When orthorhombic Ti₃MoGa₄ (Pmn2₁) is calculated with DFT (r2SCAN), the formation energy from the elements is -0.41 eV/atom.
When cubic Ba₂InOsO₆ (Fm-3m) is calculated with DFT (r2SCAN) (remark: without LO-TO splitting), the ω_max(Γ) is 792 cm⁻¹.
When BaLaCuRuO6 (P1) is calculated with DFT (r2SCAN), the magnetic moment is 0.00 μB/atom.
When tetragonal CClN (I4mm) is calculated with optB88-vdW, the mean atomic volume is 22.2 Å3/atom. Measurements on CClN (Pmmn) find a volume of 21.63 Å³/atom (diffraction).
When hexagonal Rb₅AgP₂ (P6₃/mmc) is calculated with r2SCAN+rVV10 shifted to the HSE06 gap, the calculated optical absorption onset relative to E_g is 0.83 eV, the direct absorption onset at α = 10 μm⁻¹ is 2.07 eV, the α_dir(589 nm) is 11 per μm and the ideal solar cell efficiency for a 0.5 μm thick absorber with direct absorption only is 14.6 %.
We ran DFT (r2SCAN) on monoclinic Sc₆AuZn₃ (P2₁/m) and found that its nearest-neighbour bond length d(Sc–Au) is 2.68 angstrom, its nearest-neighbour bond length d(Sc–Zn) is 2.69 angstrom and its nearest-neighbour Sc–Sc distance is 2.98 angstrom.
We ran r2SCAN+rVV10 with HSE06 band edges on the Cm InGa₃N₄(010) [wurtzite (11-20)]/Pmc2₁ InGaN₂(100) [wurtzite (11-20)] heterointerface and found that its valence band step from the substrate to the film is -0.08 eV and its conduction band step from the substrate to the film is 0.51 eV.
When orthorhombic Ag₂BiMnS₄ (Pmn2₁) is calculated with DFT (r2SCAN), the average Ag Bader charge is 0.44 e, the average Bi Bader charge is 1.30 e, the average Mn Bader charge is 1.24 e and the average S Bader charge is -0.86 e.
When Nd₀.₆Si₀.₄O₁.₇ deposited on 4H-SiC is calculated with r2SCAN with hybrid band edges (remark: a learned potential made the glass; this method failed a lab check: barrier for electrons; 4f levels left out), the conduction band step from the semiconductor to the insulator is 1.451 eV.
When rhombohedral ScAlPAs (R3m) (+1% biaxial (11-20) strain at constant perpendicular cell length) is calculated with DFT (r2SCAN), the lowest optical phonon frequency at Γ (imaginary shown as negative) is 39.04 cm⁻¹, the average high-frequency dielectric constant is 8.132 and the static refractive index n(0) averaged over directions is 2.852.
We ran DFT (r2SCAN) on orthorhombic La₂GaSi₃ (Pmm2) and found that its wavelength of the dip in R(λ) is 450 nm and its reflectance at the local minimum of the reflection spectrum is 40 %.
When the β-(AlₓGa₁₋ₓ)₂O₃ (x = 0.125)/β-AlGaO₃ heterojunction (substrate: β-Al₀.₂₅Ga₁.₇₅O₃(−201)) is calculated with a dielectric-dependent hybrid+SOC (remark: this method failed a lab check: barrier for holes), the valence band step from the second layer to the first layer is 0.126 eV.
When monoclinic Cu₂HgSnTe₃Se (Cm) is calculated with r2SCAN+SOC (remark: The undoped crystal's own electrons and holes change the coefficient by 10 μV/K or more up to 10²⁰ per cm³ at 300 K, up to 10²⁰ at 600 K and up to 10²⁰ at 900 K, and the second set's often at heavier doping and lower temperature too. Those values, of which some even have their sign reversed, hang on the overlap, and on giving electrons and holes the same relaxation time. r2SCAN can close a real gap. HSE06 gives these bands a gap of 0.15 eV), the σ_3/τ (undoped, 300 K) is 6.0 ×10¹⁸ per Ω m s, the σ_3/τ (undoped, 600 K) is 7.8 ×10¹⁸ per Ω m s and the σ_3/τ (undoped, 900 K) is 11 ×10¹⁸ per Ω m s.
When orthorhombic CuHg₂Te₃ (Imm2) is calculated with r2SCAN+rVV10, the magnetic moment is 0.00 μB/atom.
When β-arsenic(III) telluride (-4.5% [0001] uniaxial strain, lateral dimensions fixed) is calculated with rVV10, the lowest optical phonon frequency at Γ (imaginary shown as negative) is -44.64 cm⁻¹.
When monoclinic KBe₂B₃O₇ (C2/c) is calculated with DFT (r2SCAN), the second-order elastic constant C46 is -3.6 GPa.